Crystal & Space group & Case & observed & Theory & V/N [Å³/atom] \\
\hline
Cs2AgIrCl6 & Fm-3m & - & - & PBEsol & 25.3 \\
triclinic Tl$_{2}$FeSnCl$_{6}$ & P$\bar{1}$ & - & - & r2SCAN+U+rVV10 & 27.2 \\
GdLu3O6 & R3 & - & - & r2SCAN & 14.0 \\
orthorhombic barium monouranate & Pbcm & - & - & r2SCAN & 16.2 \\
Cd0.114Zn0.886Se & F-43m & random alloy & - & r2SCAN+rVV10 & 23.0 \\
BaNi2Cu2Au2ZnSn2 & Cmmm & - & - & r2SCAN & 20.3 \\
trigonal RbCoO$_{6}$I & P312 & - & - & MACE-MPA-0 (machine-learned potential) & 15.5 \\
rhombohedral Ti$_{3}$Te$_{4}$ & R$\bar{3}$m & - & - & r2SCAN+rVV10 & 25.8 \\
orthorhombic MgPb$_{2}$ & Pnma & - & - & PET-OMat-S (machine-learned potential) & 28.7 \\
La2Ru2SnSi & P4mm & - & - & r2SCAN & 23.4 \\
PbLaAgSeTe2 & Cmcm & - & - & TM & 29.1 \\
orthorhombic ScZrAu$_{6}$ & Pmm2 & - & - & r2SCAN & 18.1 \\
Lu5In4 & P63/mcm & - & - & r2SCAN+rVV10 & 25.1 \\
Cs2NaPuBr6 & Fm-3m & - & - & r2SCAN+rVV10 & 36.5 \\
monoclinic Y$_{2}$Sc$_{2}$ZrP$_{3}$ & P2$_{1}$/c & - & - & r2SCAN+rVV10 & 20.0 \\
hexagonal Hf$_{3}$TiC$_{2}$N$_{2}$ & P$\bar{6}$m2 & - & - & PBEsol & 11.4 \\
monoclinic Mg$_{2}$Ni$_{10}$As$_{3}$P & C2 & - & - & r2SCAN & 12.9 \\
hexagonal Pd$_{2}$As & P$\bar{6}$2m & - & Pd2As (Cmc21): volume = 14.98 Å³/atom (diffraction) & r2SCAN & 15.7 \\
monoclinic SiSH$_{2}$ & Cm & - & - & optB88-vdW & 17.8 \\
Ca2Pd2Al & C2/c & - & - & r2SCAN & 21.7 \\
triclinic Cs$_{4}$Ga$_{2}$S$_{5}$ & P$\bar{1}$ & - & - & r2SCAN+rVV10 & 32.1 \\
In4NP2Sb & P-4m2 & - & - & TM & 24.4 \\
orthorhombic La$_{2}$YBiTe$_{2}$ & Imm2 & +1.2% uniaxial strain along [001] & - & PBEsol & 32.1 \\
orthorhombic BaMnSnSe$_{4}$ & Fdd2 & - & volume = 30.43 Å³/atom (298 K, diffraction) & r2SCAN+rVV10 & 30.4 \\